Calculated properties

Formula & Space group & System & Method & Remark & Result & experimental value \\
\hline
Ru2CuAl9 & P-3m1, no. 164 & - & LDA & - & density of states within about 0.4 eV of the Fermi level 0.348 states/eV per atom & - \\
barium hexafluorotitanate & R-3m, no. 166 & - & GGA-PBEsol & - & volume 14.1 Å³/atom & - \\
ZrC(100)/1L MoSSe (Se side down) contact & - & - & r2SCAN+rVV10 & - & unrelaxed work of separation 0.559 J/m²; spacing 3.13 Å; work function of the contact 4.029 eV; change of vacuum level on adding the sheet 0.825 eV & - \\
Ba3Zn4Al4 & I-43m, no. 217 & - & r²SCAN & - & field gradient Vzz (Ba) -13.2 ×10²¹ V/m²; field gradient's asymmetry (Ba) 0.00; quadrupole coupling size (Ba) 75.5 MHz; highest NQR line (Ba) 37.8 MHz; field gradient Vzz (Zn) -1.46 ×10²¹ V/m²; field gradient's asymmetry (Zn) 0.00 & - \\
BaMn2Sb2 & I4/mmm, no. 139 & - & HSE & - & computed band gap 0.84 eV & band gap = 0.41 eV (tetragonal ThCr2Si2-type, four-probe electrical resistivity) \\
Nb6NiRu & Pm-3, no. 200 & - & r²SCAN & - & nearest neighbours (Nb–Nb) 2.55 Å; nearest neighbours (Nb–Ru) 2.85 Å; nearest neighbours (Nb–Ni) 2.86 Å & - \\
Pd5Cu2Te & I4/mmm, no. 139 & - & r²SCAN & - & shear modulus 45.7 GPa; Young's modulus 125 GPa; Poisson ratio 0.37; density 10.9 g/cm³; hydrostatic bulk modulus 159 GPa; universal anisotropy index 0.83 & - \\
Fe3Co & Cmcm & - & r²SCAN & - & mean Bader charge (Fe) 0.09 e; mean Bader charge (Co) -0.26 e & - \\
ordered Ba0.5Sr0.5As & P-62m, no. 189 & - & r2SCAN+rVV10 & - & shear modulus 22.7 GPa; Young's modulus 57.6 GPa; Poisson ratio 0.27; density 4.69 g/cm³; hydrostatic bulk modulus 41.3 GPa; universal anisotropy index 0.17 & - \\
CsCeI4 & C2/c, no. 15 & - & r2SCAN+U & - & net magnetic moment 0.17 μB/atom & - \\
Ta3NbC & C2/m & - & r²SCAN & - & shear modulus 84.6 GPa; Young's modulus 225 GPa; Poisson ratio 0.33; density 13.8 g/cm³; hydrostatic bulk modulus 218 GPa; universal anisotropy index 0.55 & - \\
iron(II) chloride & - & 2D sheet, in the unit cell of CuCl2 & GGA-PBEsol & - & mean distance to the nearest neighbour 2.402 Å; height between the outermost atoms 2.682 Å; mean distance from the Fe site to its 4 nearest neighbours 2.402 Å & - \\
ordered Ta2W0.5Mo0.5Ag & Amm2, no. 38 & - & r²SCAN & - & volume 17.2 Å³/atom & - \\
Ac2O2Se & P-3m1, no. 164 & for T = 300 K & r²SCAN & - & cubic forces at classical thermal displacements percent of harmonic 14; four phonon percent of heat carrying phonons scattering 6; tunnelling percent of conductivity 1 & - \\
Pd9Si2 & Pnma, no. 62 & (010) face & r²SCAN & - & surface energy 1.50 J/m2 & - \\
La6CrO12 & R-3, no. 148 & - & r2SCAN with spin–orbit coupling & The undoped crystal's own electrons and holes change the coefficient by 10 μV/K or more up to 10¹⁹ per cm³ at 900 K, and the second set's often at heavier doping and lower temperature too. Those values hang on the gap, and on giving electrons and holes the same relaxation time. r2SCAN usually makes a gap too narrow. HSE06 gives these bands a gap of 2.03 eV; The holes are so heavy that they may hop rather than move in bands, which the calculation assumes & undoped Seebeck coefficient (600 K) 678 μV/K; undoped Seebeck coefficient (900 K) 512 μV/K & - \\
ordered Zr0.5Ti1.5Ge & I4mm, no. 107 & - & PET-OMAD-S (machine-learned potential) & without LO-TO splitting & highest zone-center phonon frequency 314 cm-1 & - \\
Ti5Nb & Amm2, no. 38 & - & r²SCAN & - & density 5.24 g/cm³ & - \\
C10H16N6S & P-1, no. 2 & - & r2SCAN+rVV10 & - & field gradient Vzz (S) 22.8 ×10²¹ V/m²; field gradient's asymmetry (S) 0.56; quadrupole coupling size (S) 38.2 MHz; highest NQR line (S) 20.1 MHz & - \\
MgNi5As4 & C2, no. 5 & - & r2SCAN+rVV10 & - & volume 14.0 Å³/atom & - \\
Sr7GeN6 & Pbcn, no. 60 & strontium monovacancy (V_{Sr}), Wyckoff 8d, x = 0.04, y = 0.24, z = 0.52, at equilibrium with the competing phases the host would decompose into & r2SCAN with HSE06 band edges & - & formation energy with Fermi level at valence band top (charge +1) 1.54 eV; formation energy with Fermi level at valence band top (charge -1) 4.16 eV; formation energy with Fermi level at valence band top (charge -2) 5.17 eV & - \\
SrPbO2 & Pmc21, no. 26 & - & r²SCAN & doubtful: it includes the strain energy of another functional's geometry & formation energy -2.14 eV/atom & - \\
LaPd2ZnAl & I-4m2, no. 119 & - & r²SCAN & - & interband ε2 (0.5 eV) 94; interband ε2 (0.75 eV) 51; interband ε2 (1 eV) 41; interband ε2 (1.25 eV) 29; interband ε2 (1.5 eV) 17; interband ε2 (2 eV) 9.4 & - \\
MoPt2-type WPt2 & - & neutral platinum monovacancy (V_{Pt}), μ_Pt at the Pt-rich limit & r²SCAN & - & unrelaxed formation energy 2.65 eV; change of net moment 0.0 μB & - \\
ordered In0.8Al0.2Sb & I-4m2, no. 119 & - & vdW-DF2 & - & lowest optical phonon at the zone centre (negative if imaginary) 29.48 cm⁻¹ & - \\
BaLa2O4 & Fd-3m, no. 227 & (211) face & r²SCAN & may be polar & surface energy 0.93 J/m2 & - \\
ScZn3 & Pm-3m, no. 221 & - & GGA-PBEsol & - & density of states within about 0.2 eV of the Fermi level 0.802 states/eV per atom; mean Fermi velocity 4.920 10⁵ m/s; Drude plasma energy (mean over directions) 6.601 eV; resistivity times mean free path, ρλ (mean over directions) 6.999 10⁻¹⁶ Ω m² & - \\
Au3Al & Pmmn & - & r²SCAN & - & absorption of a small sphere in water (400 to 700 nm) 21 μm²/μm³; absorption of a small sphere in water (700 to 1350 nm) 2.1 μm²/μm³ & - \\
α'-strontium orthosilicate & - & - & r²SCAN & - & density 4.56 g/cm³; energy above competing phases 6 meV/atom; cohesive energy 6.09 eV/atom & density = 4.506 g/cm³ (orthorhombic) \\
Sr4MnRuO8 & Cmmm, no. 65 & - & r2SCAN+U & - & hole mass (along a) 0.34 m_e; hole mass (along c) 0.34 m_e & - \\
Zn3CoO4 & Pmn21 & - & r2SCAN+U & - & volume 11.9 Å³/atom & - \\
CaY2MgAu4 & R-3m, no. 166 & - & r²SCAN & - & states at Fermi level with spin-orbit coupling 0.49 per eV per atom & - \\